Computed values

Calculations on ScInN2 (#160) with DFT-PBEsol (remark: without LO-TO splitting) yield a top optical phonon of 587 cm⁻¹.
Calculations on HfCu2In (#225) with PET-OMAD-S (machine-learned potential) (remark: without LO-TO splitting) yield a top optical phonon of 171 cm⁻¹.
Calculations on marcasite-type iron diselenide (#58) (at 4 gigapascals) with DFT-PBEsol (remark: without LO-TO splitting) yield a top optical phonon of 342 cm⁻¹.
Calculations on LiSnP (#160) with DFT-r2SCAN (remark: without LO-TO splitting) yield a top optical phonon of 324 cm⁻¹.
Calculations on β-sodium azide (at 6 gigapascals) with DFT-PBEsol (remark: without LO-TO splitting) yield a top optical phonon of 2327 cm⁻¹.
Calculations on Dion–Jacobson RbBiNb2O7 with DFT-HSE06 (remark: without LO-TO splitting) yield a top optical phonon of 976 cm⁻¹.
Calculations on AlB2-type VB2 (P6/mmm) (+0.75% uniaxial strain along [11-20]) with PET-OMAD-S (machine-learned potential) (remark: without LO-TO splitting) yield a top optical phonon of 927 cm⁻¹.
Calculations on rutile stannic oxide (under biaxial strain of -3% in the (001) plane, other dimensions fixed) with DFT-PBEsol (remark: without LO-TO splitting) yield a top optical phonon of 814 cm⁻¹. When unstrained SnO2 (P42/mnm) is measured, the highest zone-centre phonon is 781 cm⁻¹ (Raman).
With r2SCAN+rVV10, we obtain for PbBi2Po2Te2 (#166) (remark: without LO-TO splitting) a top optical phonon of 130 cm⁻¹.
With DFT-PBEsol, we obtain for ScAl3O6 (R3) (+1.2% uniaxial strain along [0001]) (remark: without LO-TO splitting) a top optical phonon of 701 cm⁻¹.
Calculations on NaZnF3 (Pm-3m) with DFT-PBE (remark: without LO-TO splitting) yield a top optical phonon of 440 cm⁻¹.
With PET-OMAD-S (machine-learned potential), we obtain for RuCuNb2 (#123) (remark: without LO-TO splitting) a top optical phonon of 213 cm⁻¹.
With DFT-PBEsol, we obtain for half-Heusler LiZnAs (F-43m) (remark: without LO-TO splitting) a top optical phonon of 338 cm⁻¹.
Calculations on T2-MgAl2C2 (at 4 gigapascals) with DFT-PBEsol (remark: without LO-TO splitting) yield a top optical phonon of 671 cm⁻¹.
Calculations on Pb3ScCl9 (R-3) with DFT-r2SCAN (remark: without LO-TO splitting) yield a top optical phonon of 302 cm⁻¹.
Calculations on Sc2ZrO5 (P-1) with DFT-r2SCAN (remark: without LO-TO splitting) yield a top optical phonon of 708 cm⁻¹.
Calculations on WMoC (#156) with PET-OMat-S (machine-learned potential) (remark: without LO-TO splitting) yield a top optical phonon of 616 cm⁻¹.
Calculations on Ba(N3)2 (I4/mmm) with DFT-HSE06 (remark: without LO-TO splitting) yield a top optical phonon of 2219 cm⁻¹.
Calculations on lime (calcia) (uniaxial strain ∥ [111]: -0.8%) with DFT-PBEsol (remark: without LO-TO splitting) yield a top optical phonon of 280 cm⁻¹. As measured, unstrained CaO (Fm-3m) has a highest zone-centre phonon of 311 cm⁻¹.
Calculations on CaAuBi (#216) with PET-OMAD-S (machine-learned potential) (remark: without LO-TO splitting) yield a top optical phonon of 182 cm⁻¹.
With PET-OMAD-S (machine-learned potential), we obtain for α-bismuth (remark: without LO-TO splitting) a top optical phonon of 91 cm⁻¹. When it is measured, the highest zone-centre phonon is 100 cm⁻¹ (rhombohedral, inelastic neutron scattering).
With DFT-PBEsol, we obtain for Li2RhGa (#216) (remark: without LO-TO splitting) a top optical phonon of 444 cm⁻¹.
Calculations on Na5VS4Cl2 (Amm2) with r2SCAN+rVV10 (remark: without LO-TO splitting) yield a top optical phonon of 485 cm⁻¹.
With DFT-r2SCAN, we obtain for LaCuOTe (P4/nmm) (remark: without LO-TO splitting) a top optical phonon of 409 cm⁻¹.